When ZrSnSSe3 (space group Cm) is calculated with r2SCAN+D3(BJ), the lattice constant a is 13.93 Å, the unit-cell edge length b is 3.761 Å, the lattice parameter c is 6.594 Å, the theoretical density is 5.198 g/cm^3, the average nearest-neighbor distance is 2.619 Å and the β (conventional cell) is 117.6 degrees.
We ran B3LYP on graphite (carbon) (space group P63/mmc) (remark: it relaxed far from the starting structure) and found that its lattice constant a is 2.456 Å and its lattice parameter c is 12.275 Å. Experiment gives it a = 2.46, c = 6.71 Å (hexagonal).
We ran HSE06 on zinc cobaltite (space group Fd-3m) and found that its lattice constant a is 8.052 Å. Experiment gives it a = 8.087 Å (powder X-ray diffraction).
We ran PBEsol on Cs2TiF4Cl2 (space group C2/m) and found that its lattice constant a is 11.25 Å, its unit-cell edge length b is 6.852 Å, its lattice parameter c is 7.154 Å, its theoretical density is 3.216 g/cm^3, its average nearest-neighbor distance is 2.247 Å and its β (conventional cell) is 120.4 degrees.
We ran PBEsol on Fe2Ni (space group P-3m1) (biaxially strained by -1% in the (11-20) plane) and found that its lattice constant a is 3.938 Å, its lattice parameter c is 2.392 Å, its theoretical density is 8.739 g/cm^3, its average nearest-neighbor distance is 2.380 Å, its smallest first-neighbour distance of iron is 2.373 Å and its maximum first-shell Fe–neighbour separation r_max is 2.442 Å.
When TiTaAl2 (space group P2/m) is calculated with r2SCAN, the lattice constant a is 5.018 Å, the unit-cell edge length b is 2.846 Å, the lattice parameter c is 5.061 Å, the theoretical density is 6.991 g/cm^3, the average nearest-neighbor distance is 2.829 Å and the β (conventional cell) is 111.7 degrees.
When substitutional In on the Ga site in GaAl3Sb4 (space group Pm) (on 1 of 4 sublattice sites) is calculated with r2SCAN, the lattice constant a is 7.196 Å, the unit-cell edge length b is 4.365 Å, the lattice parameter c is 7.556 Å, the average bond length at the dopant site (4 nearest neighbors) is 2.809 Å and the relative change in volume per atom is 1.202 %.
We ran PBEsol on substitutional Cu on the Pd site in ScPdNi2 (space group P4/mmm) (on 1 of 8 sublattice sites) and found that its lattice constant a is 3.772 Å, its lattice parameter c is 3.706 Å, its average bond length at the dopant site (12 nearest neighbors) is 2.621 Å and its relative change in volume per atom is -0.716 %.
When GeSi3 (space group Pmmn) (biaxially strained by -1.5% in the (001) plane) is calculated with r2SCAN, the lattice constant a is 3.826 Å, the unit-cell edge length b is 7.654 Å, the lattice parameter c is 5.544 Å, the theoretical density is 3.210 g/cm^3, the average nearest-neighbor distance is 2.347 Å and the smallest first-neighbour distance of germanium is 2.379 Å.
We ran r2SCAN on substitutional Ag on the Mg site in MgIn2SnAs4 (space group I-42m) (on 1 of 5 sublattice sites) and found that its lattice constant a is 6.104 Å, its lattice parameter c is 12.03 Å, its average bond length at the dopant site (4 nearest neighbors) is 2.572 Å and its relative change in volume per atom is -0.193 %.
We ran PBEsol on BaAgF6 (space group C2/m) (remark: doubtful) and found that its lattice constant a is 6.580 Å.
We ran PBEsol on TaMoCo4Al2 (space group P4/mmm) (biaxially strained by -1.5% in the (001) plane) and found that its lattice constant a is 4.068 Å, its lattice parameter c is 6.010 Å, its theoretical density is 9.461 g/cm^3, its average nearest-neighbor distance is 2.523 Å, its smallest first-neighbour distance of molybdenum is 2.517 Å and its maximum first-shell Mo–neighbour separation r_max is 2.517 Å.
When Pd7In (space group I4/mmm) is calculated with r2SCAN, the lattice constant a is 3.940 Å, the lattice parameter c is 15.89 Å, the theoretical density is 11.57 g/cm^3, the average nearest-neighbor distance is 2.781 Å, the smallest first-neighbour distance of palladium is 2.779 Å and the maximum first-shell Pd–neighbour separation r_max is 2.812 Å.
When CaMn2P2 (space group I4/mmm) (collinear AFM, moments changing sign from one (001) plane to the next) is calculated with PBEsol, the lattice constant a is 3.823 Å, the lattice parameter c is 9.865 Å, the theoretical density is 4.880 g/cm^3 and the average nearest-neighbor distance is 2.380 Å.
We ran r2SCAN on In3Al2P5 (space group C2/m) (biaxially strained by -2.4% in the (001) plane) and found that its lattice constant a is 12.24 Å, its unit-cell edge length b is 3.654 Å, its lattice parameter c is 9.402 Å, its theoretical density is 5.015 g/cm^3, its average nearest-neighbor distance is 2.560 Å and its smallest first-neighbour distance of aluminum is 2.488 Å.
When Pb substituting for Sc in delafossite ScCuO2 (space group R-3m) (1 in 13) is calculated with r2SCAN, the lattice constant a is 3.248 Å, the lattice parameter c is 17.07 Å, the average bond length at the dopant site (6 nearest neighbors) is 2.367 Å and the relative change in volume per atom is 2.300 %.